Calculated properties

compound; symmetry; case; functional; remark; result; experimental value
tetragonal yttrium orthovanadate; I4_1/amd; vanadium-on-Y antisite defect; HSE06; -; emission width at 300 K (electron capture at charge +1) 0.69 eV; -
LiInAs; P-3m1; -; r2SCAN shifted to the HSE06 gap; -; "refractive index at 589 nm (across c) 3.81; refractive index at 589 nm (along c) 3.89"; -
monoclinic Nb3Ta7; P2_1/m; -; r2SCAN; -; "electrons per atom (filled shells, Ta 5d) 4.0; band centre from the Fermi level (filled shells, Ta 5d) -1.69 eV; electrons per atom (filled shells, Nb 4d) 4.3; band centre from the Fermi level (filled shells, Nb 4d) -1.69 eV"; -
tetragonal In5La9Ru4; I4/mmm; (110) surface, outermost layer In, subsurface 2 Ru; r2SCAN; -; work function 3.57 eV; -
tetragonal KLaNaO5Ta; P4/nmm; -; r2SCAN; -; "electron Frohlich coupling 4.05; electron polaron binding 211 meV; electron polaron mass 2.7 m_e; hole Frohlich coupling 7.48; mean longitudinal polar phonon 50 meV"; -
type-II clathrate germanium; -; substitutional In atom, Wyckoff site 96g, x = 0.07, y = 0.07, z = 0.37; r2SCAN with HSE06 band edges; -; "zero phonon line (electron capture at charge 0) 0.81 eV; relaxation energy (electron capture at charge 0) 0.10 eV; mean phonon energy (electron capture at charge 0) 22 meV; lower bound on the Huang Rhys factor (electron capture at charge 0) 4.4; classical barrier to nonradiative capture (electron capture at charge 0) 1.31 eV; emission peak if radiative (electron capture at charge 0) 0.71 eV"; -
YTi8O6; P2/m; -; a learned potential, on a structure that the potential relaxed and DFT didn't; -; "volume by a learned potential, on a structure that it relaxed and DFT didn't 12.70 Å³ per atom; formation energy by a learned potential, on a structure that it relaxed and DFT didn't -2.314 eV per atom; energy above rivals by a learned potential, on a structure that it relaxed and DFT didn't 87 meV per atom"; -
MgNiTi4O10; Pmma; -; HSE06; -; "density 4.01 g/cm³; energy above competing phases 13 meV/atom"; -
trigonal Br6CrCs2Na; P-3m1; -; r2SCAN+U+rVV10; -; "quadrupole coupling size (Na) 0.816 MHz; highest NQR line (Na) 0.408 MHz; field gradient Vzz (Cr) 0.079 ×10²¹ V/m²; field gradient's asymmetry (Cr) 0.08; quadrupole coupling size (Cr) 0.288 MHz; highest NQR line (Cr) 0.144 MHz"; -
cubic CdCl6Cs2Ge; Fm-3m; -; WC; -; formation energy -1.62 eV/atom; -
tetragonal FeMn2Pd2Pt; P4mm; -; MACE-MPA-0 (machine-learned potential); not the ground state; bulk modulus 158 GPa; -
Cr5Rh6Pd; Immm; -; r2SCAN; -; "states at the Fermi level per eV per atom of its element (Cr 3d) 0.69; states at the Fermi level per eV per atom of its element (Rh 4d) 0.66; states at the Fermi level per eV per atom of its element (Pd 4d) 0.40"; -
hexagonal CuGeY; P6_3mc; -; HSE06; -; "elastic constant C33 81.67 GPa; elastic constant C44 71.89 GPa; Poisson's ratio (Hill average) 0.231; longitudinal speed of sound in a polycrystal 4.963 km/s; transverse speed of sound in a polycrystal 2.936 km/s; elastic Debye temperature 362.5 K"; -
TeO2; C2; -; r2SCAN; -; "vibrational free energy (50 K) 61 meV/atom; vibrational free energy (100 K) 58 meV/atom; vibrational free energy (200 K) 45 meV/atom; vibrational free energy (298 K) 23 meV/atom; vibrational free energy (600 K) -80 meV/atom; vibrational free energy (1000 K) -271 meV/atom"; -
orthorhombic Co4IrRh; Immm; -; r2SCAN; -; "states at the Fermi level per eV per atom of its element (Co 3d) 0.47; states at the Fermi level per eV per atom of its element (Rh 4d) 0.40; states at the Fermi level per eV per atom of its element (Ir 5d) 0.43"; -
monoclinic Gd2O3; C2/m; Ba substituting for Gd (site 2 of 3), 1 in 12; PBEsol; -; "net spin moment of the cell 76 μB; largest spin moment on one atom 6.845 μB"; -
orthorhombic Al4AsP2Sb; Pmm2; -; AM05; -; calculated smallest direct gap 0.670 eV; -
cubic PbSe(100) grown on tetragonal AlInP2(100) [zincblende (110)]; -; -; r2SCAN+rVV10 with HSE06 band edges; -; "valence offset (film less substrate) 0.679 eV; conduction offset (film less substrate) -1.20 eV"; -
cubic Al2Co3O12Si3; Ia-3d; -; revTPSS; -; "elastic constant C33 304 GPa; elastic constant C44 89.1 GPa; elastic constant C66 89.1 GPa"; -
tetragonal InMg2Zn; P4/mmm; -; r2SCAN; -; states at the Fermi level 0.34 per eV per atom; -
Ru4Ni5Pt; Amm2; -; PBEsol; -; volume 12.1 Å³/atom; -
orthorhombic BaPRbS4; Pnma; -; r2SCAN; -; "depth of the self-trapped hole's level 1.22 eV; hole self-trapping energy 0.26 eV"; -
tetragonal FGdSe; P4/nmm; -; HSE06 with independent particles, at long wavelengths; -; "long-wave birefringence by independent particles on HSE06's bands 0.214; long-wave refractive index by independent particles on HSE06's bands 2.43"; -
wolframite-type nickel tungstate; -; -; r2SCAN+U; -; "energy above hull 0.0 meV/atom; density 7.91 g/cm³"; -
L12 Rh3Ti; -; -; HSE06; -; volume 13.7 Å³/atom; volume = 13.96 Å³/atom (diffraction)
Li4(O2)3; Cc; -; HSE06; -; calculated gap of one spin 6.11 eV; -
hexagonal potassium arsenide; P6_3/mmc; -; AFQMC on cohesion (against r2SCAN+rVV10); -; correction by AFQMC to the cohesive energy -0.13 eV per atom; -
cubic LaP3Sr3; P2_13; (210) surface, outermost layer 2 Sr, subsurface P; r2SCAN+rVV10; -; calculated gap at face 0.66 eV; -
Er2MgSe4; Fd-3m; Er on Mg's site, in the growth that favours it most; r2SCAN+rVV10 with HSE06 band edges; -; "formation energy with Fermi level at valence band top (charge +1) -1.24 eV; formation energy with Fermi level at valence band top (charge 0) 0.91 eV"; -
Cs2AgCl5; I4mm; -; r2SCAN+rVV10 shifted to the HSE06 gap; -; "refractive index at long wavelengths 2.46; electronic permittivity 6.07; birefringence at long wavelengths 0.742; birefringence at 589 nm 0.049; onset of direct absorption at 1 per μm 1.27 eV"; -
trigonal SrZn2P2(0001) grown on cubic Cs2TeCl6(111); -; -; r2SCAN+rVV10 with HSE06 band edges; -; "valence offset (film less substrate) 2.37 eV; conduction offset (film less substrate) 0.628 eV"; -
orthorhombic Al4BiNP2; Pmm2; -; r2SCAN; -; lowest optical phonon at the zone centre (negative if imaginary) 45.03 cm⁻¹; -